| Crystal | Space group | System | observed | Theory | Remark | Result |
|---|---|---|---|---|---|---|
| tetragonal Rh4Ni2Sc2B | I4/mmm, no. 139 | - | - | r²SCAN | - | states at the Fermi level per eV per atom of its element (Sc 3d) 0.18; states at the Fermi level per eV per atom of its element (Ni 3d) 0.52; states at the Fermi level per eV per atom of its element (Rh 4d) 0.45; states at the Fermi level per eV per atom of its element (B 2p) 0.12 |
| amorphous Si70Ge30 oxide | - | - | - | r2SCAN with HSE06's shift | a learned potential made the glass | calculated Tauc gap 5.933 eV; refractive index at 633 nm 1.519 |
| triclinic WSr2N3 | P-1, no. 2 | calculated at 600 K | - | r²SCAN | - | lattice thermal conductivity 1.8 W/(m K); isotopically pure lattice thermal conductivity 1.8 W/(m K); lattice thermal conductivity in 100 nm grains 1.5 W/(m K); lattice thermal diffusivity 0.81 mm²/s; isochoric heat capacity 2.24 MJ/(m³ K); heat capacity weighted anharmonic linewidth percent of frequency 5.1 |
| tetragonal SnO (001) covered by cubic InP (100) | - | - | - | r2SCAN+rVV10 | - | shortest distance across 2.40 Å |
| BaPb2(CO3)2F2 | R-3m | - | - | r2SCAN+rVV10 | - | mean Bader charge (Ba) 1.74 e; mean Bader charge (Pb) 1.48 e; mean Bader charge (C) 2.35 e; mean Bader charge (O) -1.30 e; mean Bader charge (F) -0.79 e |
| tetragonal Mn3Er2Si5 | P4/mnc, no. 128 | - | - | r²SCAN | - | unscreened plasma energy of free electrons 1.73 eV; least unscreened plasma energy over polarisations 1.30 eV; lowest plasmon 18.33 eV; sunlight absorbed by an opaque piece 48 %; daylight through a 10 nm film 23 %; width of hyperbolic range 0.00 eV |
| RuAl on top of GaAs (110) | - | - | - | r2SCAN with HSE06 band edges | this method failed a lab check: a barrier's change between two contacts on one III–V crystal; this method failed a lab check: a barrier's change between two nitrides or other such compounds on Si or Ge | electron barrier 0.91 eV; hole barrier 0.31 eV |
| RhAl3S6 | R-3 | (11-20) surface, 12.0 Å film | - | mBEEF | - | surface ionization energy 6.8 eV |
| rhombohedral Sb2TeSe2 | R-3m, no. 166 | electrons in the conduction band | - | r2SCAN + spin-orbit coupling | The undoped crystal's own electrons and holes change the coefficient by 10 μV/K or more up to 10¹⁸ per cm³ at 600 K and up to 10¹⁹ at 900 K, and the second set's often at heavier doping and lower temperature too. Those values hang on the gap, and on giving electrons and holes the same relaxation time. r2SCAN usually makes a gap too narrow. HSE06 gives these bands a gap of 0.50 eV | Seebeck coefficient at 300 K (doping 1e+18 per cm³) -345 μV/K; Seebeck coefficient at 300 K (doping 1e+19 per cm³) -191 μV/K; Seebeck coefficient at 300 K (doping 1e+21 per cm³) -60 μV/K |
| Mg14ZnNiO16 | P4/mmm | at 300 K | - | r2SCAN+U | - | cubic forces at classical thermal displacements percent of harmonic 13; four phonon percent of heat carrying phonons scattering 5 |
| SrBiO3 | R-3c | - | - | r2SCAN + spin-orbit coupling | The undoped crystal's own electrons and holes change the coefficient by 10 μV/K or more up to 10²¹ per cm³ at 300 K, up to 10²¹ at 600 K and up to 10²¹ at 900 K, and the second set's often at heavier doping and lower temperature too. Those values hang on the overlap, and on giving electrons and holes the same relaxation time. r2SCAN can close a real gap. HSE06 gives these bands no gap | undoped Seebeck coefficient (a, 300 K) 4 μV/K; undoped Seebeck coefficient (a, 600 K) 6 μV/K; undoped Seebeck coefficient (a, 900 K) 4 μV/K; undoped Seebeck coefficient (c, 300 K) 7 μV/K; undoped Seebeck coefficient (c, 600 K) 10 μV/K; undoped Seebeck coefficient (c, 900 K) 9 μV/K |
| rhombohedral InAu6Ba2Si | R-3m, no. 166 | - | - | r²SCAN | - | reflectance (450 nm) 48 %; reflectance (550 nm) 58 %; reflectance (633 nm) 62 %; reflectance (650 nm) 63 % |
| tetragonal SnSi2As4 | P-42m, no. 111 | calculated at 600 K | - | r²SCAN | - | frequency below which heat is carried (50%) 53 cm-1; frequency below which heat is carried (90%) 114 cm-1 |
| cubic ordered In0.75Al0.25Sb | P-43m, no. 215 | tin replacing indium (SnIn), optimal growth conditions for forming the defect | - | r2SCAN+rVV10 with HSE06 band edges | - | formation energy with Fermi level in mid gap 0.20 eV |
| MgZn3SeTe3 | R3m | on the lattice of MgCd3SeTe3 | - | PET-MAD-S 1.6+D3(BJ) (machine-learned potential) | - | elastic constant C44 16.36 GPa; Poisson's ratio (Hill average) 0.173; longitudinal speed of sound in a polycrystal 3.330 km/s; transverse speed of sound in a polycrystal 2.095 km/s; elastic Debye temperature 215.4 K |
| trigonal WO3N2H4 | P3221, no. 154 | - | - | r2SCAN+U+rVV10 | - | bulk modulus 38 GPa |
| cubic ordered NbW0.5Mo0.5(110) surface | Fm-3m, no. 225 | t_film = 6.8 Å | - | BEEF-vdW | - | calculated band gap 0.0 eV |
| cubic AlCo2Ta | Fm-3m, no. 225 | -1.5% [110] uniaxial strain | unstrained AlCo2Ta (Fm-3m): saturation moment per atom = 0.375 μB | WC | - | net magnetic moment 0.5 μB per atom |
| cubic RhNa2 | Fm-3m, no. 225 | under an applied pressure of 2 GPa | - | r²SCAN | doubtful: the run may have ended in a false, metastable or unconverged electronic or spin state | lowest optical phonon at the zone centre (negative if imaginary) 165.8 cm⁻¹ |
| cubic GaZnMgSc | F-43m, no. 216 | - | - | r²SCAN | - | interband ε2 (0.5 eV) 110; interband ε2 (0.75 eV) 87; interband ε2 (1 eV) 42; interband ε2 (1.25 eV) 17; interband ε2 (1.5 eV) 14; interband ε2 (2 eV) 17 |
| grattarolaite (Fe3O3(PO4)) | R3m | - | - | r2SCAN+U and HSE06 | - | electronic permittivity 4.14; ionic permittivity 6.80; refractive index 2.04; birefringence 0.050; reflectance below the gap 0.116; electronic polarisability 15.6 Å³ per formula unit |
| hexagonal CuLaO2 | P63/mmc, no. 194 | - | - | r²SCAN | - | highest polar longitudinal frequency 700 cm-1 |
| permingeatite (Cu3SbSe4) | - | - | formation enthalpy = -178 kJ/mol (at 298 K, by electromotive force measurements) | HSE | doubtful: it includes the strain energy of another functional's geometry | formation energy -0.3 eV per atom |
| La3InO6 | Cmc21 | - | - | r²SCAN | without LO-TO splitting | highest zone-center phonon frequency 583 cm⁻¹ |
| SrNiZn3 | Cmcm | - | - | r²SCAN | - | interband ε2 (0.5 eV) 64; interband ε2 (0.75 eV) 54; interband ε2 (1 eV) 37; interband ε2 (1.25 eV) 29; interband ε2 (1.5 eV) 20; interband ε2 (2 eV) 16 |
| Ag5(AsO4)F2 | Amm2 | electrons | - | HSE06 + spin-orbit coupling | - | highest power factor over relaxation time (300 K) 2.5 ×10¹⁰ W/(m K² s); highest power factor over relaxation time (600 K) 7.1 ×10¹⁰ W/(m K² s); highest power factor over relaxation time (900 K) 13 ×10¹⁰ W/(m K² s) |
| tetragonal NiFe5 | P4/mmm, no. 123 | uniaxial strain ∥ [001]: +3%, transverse dimensions constant | - | PET-OMat-S (machine-learned potential) | not the ground state; without LO-TO splitting | highest zone-center phonon frequency 278 cm⁻¹ |
| orthorhombic Ag3Li13 | Amm2, no. 38 | - | - | r²SCAN | - | net magnetic moment 0.0 μB per atom |
| tetragonal AlZnPtIr | P4mm, no. 99 | - | - | r²SCAN | - | interband ε2 (3 eV) 10; interband ε2 (5 eV) 6.5 |
| cubic In2PtLi | Fm-3m, no. 225 | - | - | r²SCAN | - | electrons per atom (filled shells, Pt 5d) 9.1; band centre from the Fermi level (filled shells, Pt 5d) -3.69 eV; electrons per atom (filled shells, In 5s) 1.1; band centre from the Fermi level (filled shells, In 5s) -6.51 eV; electrons per atom (filled shells, In 5p) 2.3; band centre from the Fermi level (filled shells, In 5p) -3.74 eV |
| MgPd5Ga2 | I4/mmm | - | - | r²SCAN | - | resistivity times mean free path along worst axis 36.9 ×10⁻¹⁶ Ω m² |
| monoclinic SnPd2Y2 | C2/c, no. 15 | - | - | r²SCAN | - | wavelength (dip in reflectance) 400 nm; reflectance (dip in reflectance) 35 % |